Computed values

[r2SCAN+rVV10] RaPb5S6 (space group C2/m): average volume per atom = 27.8 A^3/atom
[r2SCAN+rVV10] C13H14CdCl2N2 (space group P2/c): average volume per atom = 10.0 A^3/atom
[DFT (r2SCAN)] Ag3(PO4)2 (space group P-1): average volume per atom = 13.1 A^3/atom
[DFT (r2SCAN)] Sc2CrMoN5 (space group P-1): average volume per atom = 11.3 A^3/atom
[DFT (PBEsol)] Sc4Ni6SiGe (space group P-3m1), uniaxially strained by -1.6% along [11-20]: average volume per atom = 13.5 A^3/atom
[vdW-DF3-opt1] zirconium selenide ZrSe (space group P4/nmm): average volume per atom = 19.8 A^3/atom
[hybrid DFT (HSE06)] potassium ytterbium sulfide KYbS2 (space group P6_3/mmc): average volume per atom = 24.9 A^3/atom [experiment: KYbS2 (R-3m): volume = 24.70 Å³/atom (301 K, diffraction)]
[PET-OMat-S (machine-learned potential)] MoNi3 intermetallic (space group Pmmm): average volume per atom = 11.9 A^3/atom [experiment: MoNi3 (Pmmn): volume = 11.90 Å³/atom (diffraction)]
[hybrid DFT (HSE06)] GeSi3C4 (space group I-42m): average volume per atom = 10.7 A^3/atom
[DFT (PBEsol)] LaSe2 (space group Pma2): average volume per atom = 25.0 A^3/atom
[DFT (r2SCAN)] Fe6CoPt5 intermetallic (space group Immm): average volume per atom = 13.6 A^3/atom
[DFT (r2SCAN)] Sc4OsHg3 intermetallic (space group P4/mmm): average volume per atom = 20.1 A^3/atom
[PET-OMAD-S (machine-learned potential)] Ga2Al2AsSb3 (space group Pmm2), Pmm2 order: average volume per atom = 27.2 A^3/atom
[DFT (LDA)] lead bismuth telluride Pb3Bi2Te6 (space group R-3m): average volume per atom = 32.8 A^3/atom
[DFT (PBEsol)] ordered Ga0.5Al0.5P (space group P2/m): average volume per atom = 20.6 A^3/atom
[DFT (r2SCAN)] Tl2Cu2SnS4 (space group Ibam): average volume per atom = 23.0 A^3/atom [experiment: volume = 22.58 Å³/atom (175 K, diffraction)]
[r2SCAN+U] strontium yttrium copper oxide Sr2Y2Cu2O7 (space group Ima2): average volume per atom = 13.6 A^3/atom
[PBEsol+D3(BJ)] Hg3SeTe2 (space group I-4m2): average volume per atom = 31.9 A^3/atom
[PET-MAD-S 1.6 (machine-learned potential)] Y4BiTe3 (space group Fmmm): average volume per atom = 29.8 A^3/atom
[DFT (r2SCAN)] palladium nickel silicide PdNi3Si2 (space group P4mm): average volume per atom = 12.0 A^3/atom
[rVV10] C8H10N2O3 (space group Cc), under 2 GPa pressure: average volume per atom = 8.3 A^3/atom [experiment: C8H10N2O3 (Cc) at ambient pressure: volume = 10.17 Å³/atom (223 K, diffraction)]
[DFT (r2SCAN)] Ti2Nb2WRu3 intermetallic (space group P4mm): average volume per atom = 15.5 A^3/atom
[DFT (PBEsol)] Ti2LiSb3 (space group P-4m2): average volume per atom = 19.7 A^3/atom
[DFT (LDA)] SnSTe (space group I2_12_12_1), uniaxially strained by -3% along [100] (remark: doubtful: it relaxed to a cell whose proportions differ from the given one's by over 8%): average volume per atom = 30.2 A^3/atom
[MACE-MPA-0 (machine-learned potential)] barium iridium oxide Ba2IrO4 (space group I4/mmm), uniaxially strained by -1.5% along [110]: average volume per atom = 15.9 A^3/atom
[r2SCAN+rVV10] HgCl (space group I4/mmm): average volume per atom = 26.8 A^3/atom [experiment: volume = 27.35 Å³/atom (diffraction)]
[MS-B86bl] Sc4PtAg3 intermetallic (space group P4/mmm): average volume per atom = 19.5 A^3/atom
[r2SCAN+rVV10] gold gallium telluride AuGaTe2 (space group P1): average volume per atom = 30.2 A^3/atom
[AM05] magnesium molybdenum nitride MgMoN2 (space group P6_3/mmc), uniaxially strained by -1% along [0001]: average volume per atom = 9.4 A^3/atom [experiment: unstrained MgMoN2 (P63/mmc): volume = 9.68 Å³/atom (298 K, diffraction)]
[r2SCAN+rVV10] CdBi2 intermetallic (space group Pnnm): average volume per atom = 30.5 A^3/atom
[DFT (r2SCAN)] TaV2Sb (space group P42/mmc): average volume per atom = 16.1 A^3/atom
[DFT (LDA)] CsRbNa4Cu2S4 (space group Cmmm): average volume per atom = 25.6 A^3/atom